compound	symmetry	case	functional	volume [Å³/atom]	measured
tetragonal HfAlC₂	No. 123	-	r²SCAN	11.5	-
La4Ir3	C2/m	-	r²SCAN	28.7	-
cubic Fe₃Zn	No. 225	-	r²SCAN	12.1	-
tetragonal Nb₄Co₄Si₇	No. 139	-	r²SCAN	12.9	-
orthorhombic La₂CuNpS₅	No. 36	-	r²SCAN	22.6	-
orthorhombic Er₂ScAs₃	No. 71	-	r2SCAN+rVV10	22.4	-
tetragonal Hf₂ZrSi₂	No. 127	-	r²SCAN	18.2	-
Rb2Li2ZnCdSe4	C222	-	HSE06	26.1	-
triclinic SnPbAuBr₇	No. 1	-	r2SCAN-L	32.1	-
triclinic C₁₁H₁₂FIN₄O₃	No. 1	-	r2SCAN+rVV10	9.7	volume 10.30 Å³/atom (293 K, diffraction)
YHfTaO6	P-31c	-	vdW-DF-cx	13.1	-
tetragonal Ta₅Al₃	No. 140	-	PET-MAD-S 1.6 (machine-learned potential)	16.9	-
cubic Rb₂MnBr₆	No. 225	-	r2SCAN+U+rVV10	30.3	-
tetragonal ZrIr₂Pt	No. 123	-	LAK	16.2	-
orthorhombic Ca₃Cu₂Ge₃	No. 63	-	r²SCAN	20.4	-
Ba₀.₁Ca₀.₉MoO₄	No. 88	random-alloy phase	r²SCAN	13.3	-